Simulation summary

Calculations on layered alpha-lithium aluminum oxide (at 3 gigapascals) with PBEsol yield a volume per atom of 7.9 Å3/atom. As measured, LiAlO2 (P41212) at ambient pressure has a volume of 10.52 Å³/atom (diffraction).

With MACE-MPA-0 (machine-learned potential), we obtain for B1 scandium antimonide (-0.5% biaxial strain parallel to (110)) a volume per atom of 25.4 Å3/atom. In experiments on unstrained ScSb (Fm-3m), the volume is 25.14 Å³/atom (diffraction).